First-principles data

| Compound | Space group | Case | Functional | Remark | Surface electron affinity [eV] | experiment |
|---|---|---|---|---|---|---|
| rhombohedral Bi<sub>2</sub>GeSe<sub>4</sub> | R-3m, No. 166 | sheet, 1 layer | HSE | - | 4.80 | - |
| BiAlS3 | P21/c | (001) surface, ending in Bi over S and S, from the bulk band edges | r²SCAN+rVV10 | - | 2.74 | - |
| orthorhombic K<sub>2</sub>MnS<sub>2</sub> | Ibam, No. 72 | (010)-oriented surface, K-terminated, with S beneath, from the bulk band edges | r²SCAN+rVV10 | - | 0.48 | - |
| Hg2ZnS3 | Cmc21 | (100) surface, 18.1 Å film | HISS | - | 4.52 | - |
| monoclinic Cu<sub>2</sub>LaO<sub>4</sub> | C2/c, No. 15 | (111)-oriented surface, O-terminated, with LaO beneath, from the bulk band edges | HSE | - | 3.94 | - |
| tetragonal Ho<sub>3</sub>N<sub>4</sub>OP | I4/mcm, No. 140 | (112)-oriented surface, terminated by half a layer of P<sub>2</sub>O<sub>2</sub>, with N beneath, from the bulk band edges | r²SCAN | 4f levels left out | 2.36 | - |
| chalcopyrite As<sub>2</sub>BeSn | - | (101)-oriented surface, terminated by half a layer of As, with Sn beneath, from the bulk band edges | r²SCAN | - | 3.76 | - |
| Li4SrAs2 | R-3m | (11-20) surface, 10.9 Å film | r²SCAN | - | 2.60 | - |
| monoclinic BiMgO<sub>3</sub> | P2<sub>1</sub>/c, No. 14 | (001)-oriented surface, MgO-terminated, with MgO beneath, from the bulk band edges | r²SCAN | - | 4.39 | - |
| orthorhombic Ag<sub>3</sub>N<sub>5</sub>O<sub>6</sub> | Cmc2<sub>1</sub>, No. 36 | (100)-oriented surface, O-terminated, with Ag beneath, from the bulk band edges | r²SCAN | - | 3.85 | - |
| monoclinic O<sub>6</sub>Sb<sub>2</sub>U | C2/m, No. 12 | (001)-oriented surface, O-terminated, with Sb beneath, from the bulk band edges | r²SCAN+rVV10 | - | 4.46 | - |
| trigonal Mg<sub>2</sub>P<sub>2</sub>Sr | P-3m1, No. 164 | (0001)-oriented surface, Mg-terminated, with P beneath, from the bulk band edges | r²SCAN | - | 2.17 | - |
| tetragonal germanium (Ge) | P4<sub>2</sub>/mnm, No. 136 | (101)-oriented surface, 9.7 Å film, hydrogen-capped | DFT-LDA | - | 3.56 | - |
| K3HoV2O8 | P-3m1 | (0001) surface, ending in half a plane of K over O, from the bulk band edges | r²SCAN | 4f levels left out | 2.60 | - |
| hexagonal strontium monotelluride (SrTe) | P6<sub>3</sub>/mmc, No. 194 | (10-10)-oriented surface, 8.0 Å film | HISS+SOC | - | 2.76 | SrTe (Fm-3m): surface electron affinity = 2.4 eV (temperature dependence of conductivity and thermionic emission) |
| rhombohedral potassium hexahydroxyplumbate (K<sub>2</sub>Pb(OH)<sub>6</sub>) | R-3, No. 148 | (10-11)-oriented surface, H-terminated, with O beneath, from the bulk band edges | HSE | - | 3.06 | - |
| monoclinic Ge<sub>2</sub>O<sub>6</sub>Ti | C2/c, No. 15 | (100)-oriented surface, terminated by half a layer of O, with Ge, half a layer of O and O beneath, from the bulk band edges | r²SCAN | - | 4.53 | - |
| tetragonal barium molybdate(VI) (BaMoO<sub>4</sub>) | I4<sub>1</sub>/amd, No. 141 | (110)-oriented surface, terminated by 2 O, with BaMo beneath, from the bulk band edges | HSE | - | 3.06 | - |
| mullite-type Al<sub>4</sub>Bi<sub>2</sub>O<sub>9</sub> | - | (010)-oriented surface, terminated by Bi (out of BiAl), with 2 O, Al (out of BiAl), O, O, Al<sub>2</sub>O, O, O, BiAl, 2 O, 2 O, BiAl and O beneath, from the bulk band edges | r²SCAN | - | 2.53 | - |
| monoclinic BrNd<sub>3</sub>S<sub>8</sub>Si<sub>2</sub> | C2/c, No. 15 | (20-1)-oriented surface, S-terminated, with S, S and S beneath, from the bulk band edges | r²SCAN | 4f levels left out | 3.69 | - |
| orthorhombic BaNb<sub>8</sub>O<sub>14</sub> | Pbam, No. 55 | (010)-oriented surface, O-terminated, with half a layer of O and 2 Nb beneath, from the bulk band edges | r²SCAN | - | 5.76 | - |
| orthorhombic AgRb<sub>2</sub>S<sub>4</sub>Ta | Fddd, No. 70 | (010)-oriented surface, 10.1 Å film | r²SCAN | - | 3.08 | - |
| (101̄0) BaGdZn₃GaO₇ surface | P6₃mc, hexagonal | top layer a half-occupied layer of O, then BaGdZn, from the bulk band edges | r²SCAN | - | 2.77 | - |
| Cd2Hg3STe4 | Cm | (010) surface, 4.5 Å film | r²SCAN | - | 3.63 | - |